According to r²SCAN, SiPS [Pbam, No. 55] has a volume of 21.0 Å3/atom.
At the HSE06 level, TaNi4 [I4/m] shows a volume of 11.7 Å3/atom.
At the PBEsol level, La2ScAlSe6 [Fm-3m, No. 225] shows a volume of 24.2 Å3/atom.
At the PBEsol level, MgZn2Se2Te [Imm2] shows a volume of 25.5 Å3/atom.
At the mBEEF level, Rb2ZnCdOSe2 [Cm, No. 8] shows a volume of 26.6 Å3/atom.
According to r²SCAN, PtPdSi [Pnma] has a volume of 14.5 Å3/atom.
In the lab, unstrained TiPd3 (Pm-3m) shows a volume of 13.94 Å³/atom (diffraction). According to SCAN, L12 TiPd3 [Pm-3m] (-3% biaxial strain in the (111) plane) has a volume of 14.0 Å3/atom.
According to SevenNet-0 (machine-learned potential), LaAuSe2 [C2/m] (-3% biaxial strain in the (001) plane) has a volume of 29.8 Å3/atom.
According to r²SCAN, Na4GaAlTa2O10 [Cc, No. 9] has a volume of 12.3 Å3/atom.
At the r²SCAN level, Na3DyY2S6 [C2/m, No. 12] shows a volume of 22.6 Å3/atom.
According to r²SCAN, Ho-124 (Ba2HoCu4O8) has a volume of 13.4 Å3/atom.
According to r2SCAN+rVV10, K3TiMn2Sb3Te [Cm, No. 8] has a volume of 34.5 Å3/atom.
According to r²SCAN, V2CoNi9 [P4/mmm, No. 123] has a volume of 10.8 Å3/atom.
At the r²SCAN level, ZrTi2Si2 [P4/mbm, No. 127] (-2% axial strain in the [001] direction) shows a volume of 16.1 Å3/atom.
According to vdW-DF-C09, Ru2Al3 [I4/mmm, No. 139] has a volume of 13.7 Å3/atom.
According to MACE-MPA-0 (machine-learned potential), Na2TiTeO6 [R3, No. 146] (-2.4% (0001) biaxial strain) has a volume of 12.4 Å3/atom.
At the SevenNet-l3i5+D3(BJ) (machine-learned potential) level, AlInN2 [Cm] shows a volume of 13.0 Å3/atom.
According to PBEsol, ZrNbCrC [P-6m2, No. 187] has a volume of 14.2 Å3/atom.
According to r²SCAN, KY(CN2)2 [Pbcn, No. 60] has a volume of 16.2 Å3/atom.
According to r²SCAN, YHfN2 [R-3m, No. 166] has a volume of 12.8 Å3/atom.
According to r2SCAN+rVV10, Cd30TiSe32 [P-43m, No. 215] has a volume of 28.3 Å3/atom.
At the HSE06 level, Pt3Ni3Cd2 [Pmmm, No. 47] shows a volume of 15.1 Å3/atom.
According to r²SCAN, NbRhCo3Ni [R3m, No. 160] has a volume of 12.3 Å3/atom.
At the r²SCAN level, YCoAl5 [P4/mmm, No. 123] shows a volume of 17.1 Å3/atom.
According to r²SCAN, B2 iron monosilicide (+1% (111) biaxial strain) has a volume of 10.2 Å3/atom.
At the r2SCAN+rVV10 level, La6BiS4 [Cmcm] shows a volume of 28.2 Å3/atom.
At the EAM (force field) level, TiW3 [Immm, No. 71] shows a volume of 16.3 Å3/atom.
According to MACE-MPA-0+D3(BJ) (machine-learned potential), InSeCl7 [P1, No. 1] has a volume of 30.2 Å3/atom.
At the r2SCAN+rVV10 level, Cd(O2)Cl2 [C2/m, No. 12] shows a volume of 21.4 Å3/atom.
According to PET-OMat-S (machine-learned potential), WV3O8 [Immm, No. 71] has a volume of 11.0 Å3/atom.
According to r²SCAN, Pd6BAs2 [P2_1/c, No. 14] has a volume of 14.9 Å3/atom.
At the LDA level, CdSbO2F [P2_1/m, No. 11] (-0.5% (100) biaxial strain) shows a volume of 14.9 Å3/atom.